{"compound": "PtCuAl4", "space_group": "I422", "system": "Cd substituting for Al, 1 in 16", "method": "RPBE", "density of states within about 0.4 eV of the Fermi energy [states/eV per atom]": 0.372}
{"compound": "Ga3S3Br2Cl", "space_group": "P21", "method": "PBE", "average volume per atom [Å^3/atom]": 36}
{"compound": "cubic indium nitride", "method": "PBEsol", "bulk modulus [GPa]": 135, "experiment": "InN (P63mc): bulk modulus = 126 GPa (powder)"}
{"compound": "Cs4Mo2O7(O2)", "space_group": "Cm", "method": "r²SCAN+U", "formation energy [eV/atom]": -2.0}
{"compound": "LuNi4B", "space_group": "P6/mmm", "method": "PBE", "modulus of rigidity (G) [GPa]": 78.9, "Young's modulus [GPa]": 204}
{"compound": "NbMnH7", "space_group": "C2/c", "method": "r2SCAN", "maximum atomic magnetic moment μ_max [Bohr magnetons]": 3.61, "saturation magnetisation μ_0M_s [T]": 0.00, "energy gain of the FM state over the most stable alternative spin configuration [meV per magnetic atom]": -155}
{"compound": "NaFeSe2", "space_group": "Pna2_1", "method": "r2SCAN", "computed smallest direct band-gap energy Eg,dir [eV]": 1.15}
{"compound": "BaBeSiO4", "space_group": "P6_3", "method": "PBE", "crystallographic density Dx [g/cc]": 4.25, "energy relative to competing phases [meV atom⁻¹]": -8, "energy of cohesion [eV/atom]": 6.17}
{"compound": "Ta2VPN", "space_group": "Cmcm", "method": "r2SCAN", "crystallographic density Dx [g/cc]": 11.78, "energy relative to competing phases [meV atom⁻¹]": 125, "energy of cohesion [eV/atom]": 6.72, "electronic DOS g(EF) [per eV per atom]": 0.58}
{"compound": "Rb2NaTa3O9", "space_group": "Amm2", "system": "no spin", "method": "r2SCAN", "crystallographic density Dx [g/cc]": 7.56, "energy of cohesion [eV/atom]": 6.31}
{"compound": "RbNaHfTe3", "space_group": "C2/c", "method": "r²SCAN+rVV10", "crystallographic density Dx [g/cc]": 5.06, "energy relative to competing phases [meV atom⁻¹]": 46, "energy of cohesion [eV/atom]": 3.78}
{"compound": "Rb2ZrBr6", "space_group": "Fm-3m", "method": "HSE06", "computed smallest direct band-gap energy Eg,dir [eV]": 3.76}
{"compound": "half-Heusler ScAuSn", "space_group": "F-43m", "system": "at p = 1.5 GPa", "method": "LDA", "average volume per atom [Å^3/atom]": 21, "experiment": "ScAuSn (F-43m) at ambient pressure: volume = 22.04 Å³/atom (diffraction)"}
{"compound": "AlScIn2N4", "space_group": "R3m", "method": "PBEsol", "Voigt–Reuss–Hill shear modulus [GPa]": 118.2, "Hill Young's modulus EH [GPa]": 297.2, "elastic constant C11 [GPa]": 377.9, "elastic constant C12 [GPa]": 133.4, "elastic constant C13 [GPa]": 100.2}
{"compound": "TcN4Cl2", "space_group": "C2/m", "method": "r²SCAN+rVV10", "crystallographic density Dx [g/cc]": 2.36, "energy relative to competing phases [meV atom⁻¹]": 83, "energy of cohesion [eV/atom]": 4.41, "electronic DOS g(EF) [per eV per atom]": 0.23}
{"compound": "akimotoite (magnesium metasilicate)", "method": "PBEsol", "computed direct band gap [eV]": 6.139, "experiment": "MgSiO3 (enstatite, Pbca): band gap = 8.8 eV (300 K, normal-incidence specular reflectance)"}